Cu2ZnGeO4 (space group Pmn21, orthorhombic) | r2SCAN+rVV10 | calculated electronic band gap 0.3 eV
gamma-MoNi3, (100) face, thickness t = 8.4 Å | DFT (PBEsol) | calculated electronic band gap 0.0 eV
LaBi2I5 (space group P21/m, monoclinic) | r2SCAN+rVV10 | calculated electronic band gap 1.4 eV
B4AlSbAs4 (space group Cm), +3% shear strain between [010] and [001] | WC | calculated electronic band gap 0.5 eV
zincblende boron phosphide | hybrid DFT (HSE06) | calculated electronic band gap 2.0 eV [observed: band gap = 2.0 eV (zinc blende)]
Ga5Al3N8 (space group Cm) | PBE0@PBE | calculated electronic band gap 4.6 eV
V6SeS11 (space group Pm, monoclinic) | hybrid DFT (HSE06) | calculated electronic band gap 0.7 eV
vacancy-ordered double perovskite Tl2ZrCl6 (space group Fm-3m) | hybrid DFT (HSE06) | calculated electronic band gap 4.5 eV
Sb4Te2Se (space group R-3m, rhombohedral) | DFT-LDA | calculated electronic band gap 0.0 eV
GaIn4P5 (space group Imm2, orthorhombic), pressure: 0.5 GPa | PBE0@PBE | calculated electronic band gap 2.2 eV [observed: Ga0.2In0.8P (alloy, F-43m) at ambient pressure: band gap = 1.54 eV (single crystal, 300 K, direct, absorption)]
zinc selenide, under biaxial strain of +2% in the (111) plane | GW (G0W0 from PBE) | calculated electronic band gap 1.9 eV [observed: unstrained ZnSe (sphalerite, F-43m): band gap = 2.58 eV (at Γ)]
cubic potassium hexafluorosilicate | HSEsol | calculated electronic band gap 9.9 eV [observed: optical gap = 9.6 eV (powder, 7.3 K, exciton peak in synchrotron VUV luminescence excitation spectrum)]
Al2AsSb (space group P-4m2) | DFT (PBEsol) | calculated electronic band gap 0.6 eV
SrPtGe (space group I41md, tetragonal) | DFT (r2SCAN) | calculated electronic band gap 0.0 eV
SnSi3 (space group R3m, rhombohedral) | WC (remark: doubtful: the gap is so narrow that the bands may be crossed or inverted) | calculated electronic band gap 0.1 eV
Al3PAs2 (space group Cmc21, orthorhombic), ε_[010] = -1.5%, uniaxial | HSE06@PBE | calculated electronic band gap 2.3 eV
BiMgO2Br (space group Cmcm) | hybrid DFT (HSE06) | calculated electronic band gap 4.2 eV
Np2Ir3Al (space group P63/mmc, hexagonal) | DFT (r2SCAN) | calculated electronic band gap 0.0 eV
CsBi(SO4)2 (space group R-3, rhombohedral) | hybrid DFT (HSE06) | calculated electronic band gap 6.0 eV
TiAs2S5 (space group C2/m), no spin | vdW-DF-cx | calculated electronic band gap 0.0 eV
GaBP2 (space group P3m1), at 1.5 GPa | WC | calculated electronic band gap 0.2 eV
RbCuO2 (space group Cmcm, orthorhombic) | DFT (r2SCAN) | calculated electronic band gap 1.3 eV
ZrNi2Be3 (space group P6/mmm, hexagonal) | DFT (r2SCAN) | calculated electronic band gap 0.0 eV
InScN2 (space group P3m1, trigonal) | HSE03 | calculated electronic band gap 2.3 eV
LuAlCl6 (space group C2) | hybrid DFT (HSE06) | calculated electronic band gap 6.1 eV
KSi2N3 (space group Imm2, orthorhombic) | r2SCAN+rVV10 | calculated electronic band gap 3.4 eV
Rb2PtICl3 (space group Amm2, orthorhombic) | hybrid DFT (HSE06) | calculated electronic band gap 2.6 eV
CaHgSn (space group P63mc, hexagonal) | r2SCAN+rVV10 | calculated electronic band gap 0.0 eV
LiI (space group P63mc) | hybrid DFT (HSE06) | calculated electronic band gap 5.5 eV [observed: LiI (P63mc): optical gap = 6.12 eV (film, exciton spectrum)]
YAgO2 (space group P63/mmc) | hybrid DFT (HSE06) | calculated electronic band gap 2.7 eV
CsGaF4 (space group P4/mmm, tetragonal) | DFT (r2SCAN) | calculated electronic band gap 6.4 eV
BaBiTeS2 (space group P21, monoclinic) | hybrid DFT (HSE06) | calculated electronic band gap 0.0 eV